Computed values

## GeSnO3 in R-3
LAK results
calculated lowest direct bandgap: 3.325 eV

## Ba₂GeSbAs in P2₁/m, monoclinic
r2SCAN+rVV10 results
density of states at the Fermi energy including spin-orbit interaction: 0.11 per eV per atom

## La3BO3N2 in Pnma
DFT-r2SCAN results
Fröhlich coupling constant α for electrons: 1.89
electron polaron stabilization energy: 115 meV
electron effective mass including polaronic renormalisation: 0.94 mₑ
Fröhlich α (holes): 3.06
hole-polaron binding energy Eb: 189 meV
polaron-renormalized hole effective mass: 3.2 mₑ

## Sn₂LaTaO₆ in R-3, rhombohedral
DFT-PBEsol results
elastic Debye temperature θD: 295.4 K

## ReBe₂(10-10) slab in P6₃/mmc, hexagonal, 2 Be termination above Re₂Be
DFT-r2SCAN results
electron work function: 4.91 eV

## Sn₃S₄ in C2/m, monoclinic
r2SCAN+SOC results
remark: The undoped crystal's own electrons and holes change the coefficient by 10 μV/K or more up to 10¹⁸ per cm³ at 600 K and up to 10¹⁹ at 900 K, and the second set's often at heavier doping and lower temperature too. Those values, of which some even have their sign reversed, hang on the gap, and on giving electrons and holes the same relaxation time. r2SCAN usually makes a gap too narrow. HSE06 gives these bands a gap of 0.73 eV
σ/τ (undoped, 300 K): 0.00018 ×10¹⁸ per Ω m s
σ/τ (undoped, 600 K): 0.046 ×10¹⁸ per Ω m s
σ/τ (undoped, 900 K): 0.40 ×10¹⁸ per Ω m s

## La₄CSeS₂ in P2/m, monoclinic, fixed Y₄CSeS₂ cell
DFT-r2SCAN results
room-temperature resistivity: 33.0 micro-ohm cm

## GeS₂ in P4₂/nmc, tetragonal
r2SCAN+rVV10 shifted to the HSE06 gap results
long-wavelength refractive index: 2.41
high-frequency dielectric constant ε∞: 5.83
real part of the complex refractive index at 589 nm: 2.54
Δn(λ → ∞): 0.032
589 nm birefringence: 0.014
direct-transition absorption onset at α = 1 × 10⁴ cm⁻¹: 2.59 eV
lab value: GeS2 (amorphous): refractive index = 2.2 (at 589 nm)

## CsKSnO3 in C2/c
DFT-r2SCAN results
volume per atom: 19.6 Å3/atom

## Mn₂FePt₈ in C2/m, monoclinic
DFT-r2SCAN results
DOS(EF): 0.78 per eV per atom

## 2D heterostructure ZrSe₂/HgI₂
r2SCAN+rVV10 with HSE06 band edges results
remark: this method failed a lab check: barrier for holes
VBO (HgI₂ relative to ZrSe₂): -0.470 eV

## Na₄CaSb₂ in R-3m, rhombohedral
r2SCAN+rVV10 results
ΔHf: -0.69 eV per atom

## Co₄Pd₄Ni in I4/mmm, tetragonal
DFT-r2SCAN results
calculated band gap Eg: 0.00 eV

## CaMg4Zn2 in P42/mnm
DFT-r2SCAN results
Ca-3d N(EF) per eV per Ca atom: 0.88
Zn-3d N(EF) per eV per Zn atom: 0.004

## Zr2Si in I4/mcm, -0.8% biaxial strain in the (001) plane
DFT-r2SCAN results
lowest zone-center optical phonon frequency (negative if imaginary): 148.2 cm^-1

## K₃Ta₃Si₂O₁₃ in P-62m, hexagonal
DFT-r2SCAN results
percent change in lattice parameter a per 1% change in volume: 0.29
Δc/c0 in percent at a ΔV/V0 of 1%: 0.43

## Al₃NP₂ in P3m1, trigonal, fixed Ga₃NP₂ cell
DFT-PBEsol results
K0: 97 GPa

## BeCd₂O₃ in Imm2, orthorhombic, fixed BeMg₂O₃ cell
HISS results
calculated band gap Eg: 3.15 eV

## rhombohedral Sr₃P₂O₈(0001)/rhombohedral Al₂O₃(0001)
r2SCAN+rVV10 with HSE06 band edges results
VBO (Sr₃P₂O₈ relative to Al₂O₃): 0.30 eV
CBO (Sr₃P₂O₈ relative to Al₂O₃): -0.36 eV

## C₆H₅O₃N in P2₁/m, monoclinic
DFT-HSE06 results
calculated band gap Eg: 3.66 eV

## Au₃ScO₆ in P-1, triclinic
r2SCAN+SOC results
remark: The undoped crystal's own electrons and holes change the coefficient by 10 μV/K or more up to 10¹⁸ per cm³ at 900 K, and the second set's often at heavier doping and lower temperature too. Those values hang on the gap, and on giving electrons and holes the same relaxation time. r2SCAN usually makes a gap too narrow. HSE06 gives these bands a gap of 2.52 eV
intrinsic σ/τ along the most conductive axis at 600 K: 0.00013 ×10¹⁸ per Ω m s
intrinsic σ/τ along the most conductive axis at 900 K: 0.014 ×10¹⁸ per Ω m s
intrinsic conductivity per relaxation time σ/τ at 600 K along the second most conductive axis: 5.5e-05 ×10¹⁸ per Ω m s
intrinsic conductivity per relaxation time σ/τ at 900 K along the second most conductive axis: 0.0052 ×10¹⁸ per Ω m s
relaxation-time-normalized conductivity at 600 K (undoped, third-highest principal value): 2.4e-05 ×10¹⁸ per Ω m s
relaxation-time-normalized conductivity at 900 K (undoped, third-highest principal value): 0.0020 ×10¹⁸ per Ω m s

## C₈H₄N₂ in P2₁/c, monoclinic, 4.5 GPa
rVV10 results
volume per atom: 9.1 Å3/atom
lab value: C8H4N2 (P21/c) at ambient pressure: volume = 11.77 Å³/atom (293 K, diffraction)

## BaCaGa₂Al₂ in P-3m1, trigonal
DFT-r2SCAN results
ΔHf: -0.44 eV per atom

## TiV₃In₂C₂ in P3m1, trigonal
DFT-r2SCAN results
log-log slope of magnetic moment versus volume: 14.1
hydrostatic bulk modulus: 139 GPa

## GdNbO₄ in P2/c, monoclinic, 155Gd nuclear gamma resonance (NGR) spectrum
DFT-r2SCAN results
Gd Mössbauer isomer shift with respect to a source in SmPd₃: 0.57 mm/s
gadolinium nuclear quadrupole coupling e²Qq: -2.94 mm/s
electric field gradient (EFG) Vzz at gadolinium nuclei: -6.69 ×10²¹ V/m²
gadolinium electric field gradient (EFG) asymmetry parameter: 0.69

## Bi₂PS₂ in C2/m, monoclinic
BLYP results
remark: doubtful: it includes the strain energy of another functional's geometry
ΔHf: -0.13 eV per atom

## Mn₄O₇ in P-1, triclinic
DFT-HSE06 results
largest magnitude of the magnetisation integrated over one Mn-centred atomic sphere: 3.27 μ_B

## La₉Al₃N₂ in P-3m1, trigonal
DFT-r2SCAN results
ωp: 2.80 eV
vF,rms: 3.84 ×10⁵ m/s
ρλ: 25.3 ×10⁻¹⁶ Ω m²
lowest plasma frequency ωp: 2.65 eV
ħω_p (max): 3.07 eV
ρλ along the most favorable axis: 21.5 ×10⁻¹⁶ Ω m²

## Pt3Cu4Au in I4/mmm
DFT-r2SCAN results
rigidity modulus: 60.0 GPa
Young's modulus: 164 GPa
Poisson ratio: 0.36
ρ_calc: 15.7 g/cm³
hydrostatic bulk modulus: 199 GPa
AU: 1.9

## V₃Br₇Cl in P3m1, trigonal
r2SCAN+U+rVV10 results
ΔHf: -1.13 eV per atom

## BaTiSi3O9 in P-6c2
HSE06+D3 results
calculated min. direct gap: 5.21 eV

## Ca₂HfO₄ in Pbam, orthorhombic, chlorine-on-oxygen substitution, Wyckoff site 4g, x = 0.23, y = 0.04, z = 0
r2SCAN with HSE06 band edges results
remark: further charges may be stable
number of unpaired electrons in the +1 charge state: 0.00
number of unpaired electrons in the 0 charge state: 1